Computed values

Calculations on CTiW in I-4m2 with r²SCAN yield a volume per atom of 12.9 Å^3/atom.
With r²SCAN, we obtain for YRh2Zn3 in Cmm2 (no spin) a volume per atom of 16.4 Å^3/atom.
Calculations on O11SrTa2V2 in Cm with r²SCAN yield a volume per atom of 14.8 Å^3/atom.
Calculations on CaSb2Zn2 in P-3m1 ((0001)-plane biaxial strain: +1%) with PBEsol yield a volume per atom of 25.1 Å^3/atom. In the lab, unstrained CaSb2Zn2 (P-3m1) shows a volume of 25.50 Å³/atom (diffraction).
With r²SCAN, we obtain for CuNaO2 in C2/m a volume per atom of 11.4 Å^3/atom. In experiments on it, the volume is 11.45 Å³/atom (diffraction).
With PBE, we obtain for O5Sc2SrYb in Cmcm a volume per atom of 13.3 Å^3/atom.
Calculations on La2Se11Y4 in Pm with r²SCAN yield a volume per atom of 25.0 Å^3/atom.
Calculations on Bi2NiU in P4/nmm with r²SCAN yield a volume per atom of 24.3 Å^3/atom.
Calculations on AlFe2 in P-3m1 with r²SCAN yield a volume per atom of 12.3 Å^3/atom.
With r²SCAN, we obtain for TiTaW2 in P4mm a volume per atom of 16.5 Å^3/atom.
With r²SCAN, we obtain for Pa2Ni in I4/mcm a volume per atom of 20.3 Å^3/atom.
With PBEsol, we obtain for 211 MAX phase AlCV2 (pressure: 3 GPa) a volume per atom of 11.5 Å^3/atom.
Calculations on InP with SCAN yield a volume per atom of 25.5 Å^3/atom. Experiment gives it a volume of 25.41 Å³/atom (diffraction).
With r²SCAN, we obtain for TiMoB4 in Immm a volume per atom of 8.6 Å^3/atom.
With r²SCAN, we obtain for Ba2N2PtRh in Pmmm a volume per atom of 20.8 Å^3/atom.
Calculations on BaF6Pb in R-3 with r2SCAN+rVV10 yield a volume per atom of 14.6 Å^3/atom. When BaF6Pb (R-3m) is measured, the volume is 15.08 Å³/atom (diffraction).
Calculations on InO2Rb in R-3m with r²SCAN yield a volume per atom of 15.6 Å^3/atom.
With PET-MAD-S 1.6 (machine-learned potential), we obtain for H2HfO6W in R-3 a volume per atom of 9.0 Å^3/atom.
Calculations on Na2B2S5 in C2/c with PBE yield a volume per atom of 26.3 Å^3/atom. As measured, Na2B2S5 (Pnma) has a volume of 21.45 Å³/atom (diffraction).
Calculations on Si6Ta2Ti in C222 (uniaxial strain ε = -0.8% along [100]) with PET-MAD-S 1.6 (machine-learned potential) yield a volume per atom of 14.0 Å^3/atom.
Calculations on As3Ba3Sb2Ta in P63/mcm with r²SCAN yield a volume per atom of 31.5 Å^3/atom.
Calculations on half-Heusler PtSbSc with PET-OMat-S (machine-learned potential) yield a volume per atom of 21.7 Å^3/atom.
Calculations on CsNaO4PRb in P21/m with r²SCAN yield a volume per atom of 17.4 Å^3/atom.
Calculations on B2AsSb in P-4m2 (+2.4% biaxial strain in the (001) plane) with PET-MAD-S 1.6 (machine-learned potential) yield a volume per atom of 16.3 Å^3/atom.